Calculated properties

Crystal  Space group  System  Theory  Mean atomic volume [A^3/atom]  expt.
Hf2RuRh  P4/mmm  4/4 superlattice  DFT (PBEsol)  16.8  -
Sr3Ag2In4  C2/m  -  DFT (r2SCAN)  28.6  -
Nb2BN  Cmcm  -  DFT (r2SCAN)  11.0  -
Zr2Sn3S4Se6  P3m1  -  r2SCAN+D3(BJ)  24.7  -
Sr2Pb2CuFeO6  Pnc2  -  hybrid DFT (HSE06)  15.6  volume 15.34 Å³/atom (diffraction)
Tl4WO5  I4/m  -  DFT (r2SCAN)  18.1  -
ScAl3N4  Amm2  at 2 GPa  DFT-LDA  11.0  -
Cs3Pb2Br4Cl3  Imm2  -  r2SCAN+rVV10  39.8  -